Task: estimate the SevenNet-0+D3(BJ) (machine-learned potential) result for MgSc2GeO6 [R3].
Answer: lowest q = 0 optical phonon frequency ν_opt (minus sign if imaginary) 195.3 1/cm

Task: estimate the MACE-MPA-0 (machine-learned potential) result for CaAlNO [Pmc21].
Answer: lowest q = 0 optical phonon frequency ν_opt (minus sign if imaginary) 121.3 1/cm

Task: estimate the WC result for barium calcium sulfide (BaCaS2) [R-3m] (biaxial ε∥ = +0.8%, (0001) plane).
Answer: lowest q = 0 optical phonon frequency ν_opt (minus sign if imaginary) 109.8 1/cm

Q: What does r2SCAN meta-GGA give for copper silicide (Cu3Si) [Pm-3m] (with the lattice vectors of Cu3Ge)?
A: The lowest q = 0 optical phonon frequency ν_opt (minus sign if imaginary) is 119.0 1/cm.

Q: What does r2SCAN meta-GGA give for gold silver fluoride (AuAgF6) [R-3]?
A: The lowest q = 0 optical phonon frequency ν_opt (minus sign if imaginary) is 43.18 1/cm.

Q: What does DFT-LDA give for CdI2-type SiS2 [P-3m1]?
A: The lowest q = 0 optical phonon frequency ν_opt (minus sign if imaginary) is 235.9 1/cm.

Task: estimate the r2SCAN meta-GGA result for Ba3Ti2Se6 [I4/mmm] (on the lattice of Ba3Ti2S6).
Answer: lowest q = 0 optical phonon frequency ν_opt (minus sign if imaginary) 40.57 1/cm

Q: What does GGA-PBEsol give for Br1 F6 K1 [R-3] (with the lattice vectors of KClF6)?
A: The lowest q = 0 optical phonon frequency ν_opt (minus sign if imaginary) is 55.08 1/cm, the mean high-frequency relative permittivity is 2.490, the long-wavelength refractive index n∞ averaged over polarisation directions is 1.578 and the birefringence (ne − no) is 0.041.

Q: What does GGA-PBEsol give for half-Heusler LuNiSb [F-43m] (under 12 GPa pressure)?
A: The lowest q = 0 optical phonon frequency ν_opt (minus sign if imaginary) is 187.3 1/cm, the κl,avg (300 K) is 21.46 W/mK and the directionally averaged lattice thermal conductivity at 300 K without isotope scattering is 21.77 W/mK.
Experimentally, LuNiSb (F-43m) at ambient pressure has a thermal conductivity of 5.9 W/(m K) (polycrystal, 300 K, less the electrons' part, laser flash).

Task: estimate the Stillinger-Weber (force field) result for mercury zinc selenide (HgZn3Se4) [P3m1].
Answer: lowest q = 0 optical phonon frequency ν_opt (minus sign if imaginary) 39.03 1/cm

Q: What does HSE06+D3(BJ) give for LiH4WNS4 [I-4]?
A: The lowest q = 0 optical phonon frequency ν_opt (minus sign if imaginary) is -171.0 1/cm.

Q: What does HSE06 hybrid DFT give for barium manganese antimonide (BaMnSb) [P4/nmm] (remark: not the ground state)?
A: The lowest q = 0 optical phonon frequency ν_opt (minus sign if imaginary) is 62.39 1/cm.

Q: What does MACE-MPA-0 (machine-learned potential) give for PdFeOTe [P4/nmm] (-1.5% uniaxial strain along [110]) (remark: doubtful: this method may have relaxed the cell to another structure than the given one)?
A: The lowest q = 0 optical phonon frequency ν_opt (minus sign if imaginary) is 35.91 1/cm.

Task: estimate the MACE-MPA-0 (machine-learned potential) result for delafossite ScCuO2 [R-3m] (+0.5% biaxial strain in the (11-20) plane).
Answer: lowest q = 0 optical phonon frequency ν_opt (minus sign if imaginary) 126.1 1/cm

Q: What does r2SCAN meta-GGA give for barium lanthanum cobalt selenide (BaLaCoSe4) [I4mm]?
A: The lowest q = 0 optical phonon frequency ν_opt (minus sign if imaginary) is 49.09 1/cm.

Q: What does PET-OMAD-S+D3(BJ) (machine-learned potential) give for MgCdHg2Se4 [I-42m] (-0.8% uniaxial strain along [100])?
A: The lowest q = 0 optical phonon frequency ν_opt (minus sign if imaginary) is 13.86 1/cm.

Task: estimate the PET-MAD-S 1.6 (machine-learned potential) result for magnesium zinc selenide (MgZn2Se3) [P63mc].
Answer: lowest q = 0 optical phonon frequency ν_opt (minus sign if imaginary) 27.58 1/cm, κl,avg (300 K) 13.19 W/mK, phonon thermal conductivity perpendicular to the c-axis at 300 K 14.28 W/mK, c-axis lattice thermal conductivity at 300 K 11.00 W/mK and directionally averaged lattice thermal conductivity at 300 K without isotope scattering 14.03 W/mK
When MgZn2Se3 (alloy, P63mc) is measured, the thermal conductivity is 2.287 W/(m K) (295 K, photopyroelectric calorimetry).

Q: What does PET-OMat-S (machine-learned potential) give for the V-Ru-Ag-Au compound VRuAgAu [Pmmm]?
A: The lowest q = 0 optical phonon frequency ν_opt (minus sign if imaginary) is -74.62 1/cm.

Q: What does HSE06 hybrid DFT give for L12 Pt3In [Pm-3m] (+2.25% uniaxial strain along [111], other dimensions held)?
A: The lowest q = 0 optical phonon frequency ν_opt (minus sign if imaginary) is 94.50 1/cm.

Task: estimate the GGA-PBEsol result for Ge2 O7 Y2 [C2/m].
Answer: lowest q = 0 optical phonon frequency ν_opt (minus sign if imaginary) -28.71 1/cm, mean high-frequency relative permittivity 3.544 and long-wavelength refractive index n∞ averaged over polarisation directions 1.883
In the lab, Ge2 O7 Y2 (P41212) shows a refractive index of 1.84.

Q: What does DFT-LDA give for O1-NiO2 [P-3m1] (uniaxial strain ∥ [1-100]: +1.6%, transverse dimensions constant) (remark: doubtful: it relaxed to a cell whose proportions differ from the given one's by over 8%)?
A: The lowest q = 0 optical phonon frequency ν_opt (minus sign if imaginary) is 502.8 1/cm.

Task: estimate the r2SCAN meta-GGA result for Hf1 Mg1 N4 Ti1 Zn1 [P2/m].
Answer: lowest q = 0 optical phonon frequency ν_opt (minus sign if imaginary) -205.3 1/cm

Q: What does r2SCAN meta-GGA give for Ga5 P3 Sb2 [R3m] (+1.6% uniaxial strain parallel to [11-20])?
A: The lowest q = 0 optical phonon frequency ν_opt (minus sign if imaginary) is 38.87 1/cm.

Q: What does PET-OMat-S (machine-learned potential) give for Hg3 Mg2 S1 Te4 [R3m]?
A: The lowest q = 0 optical phonon frequency ν_opt (minus sign if imaginary) is 10.49 1/cm.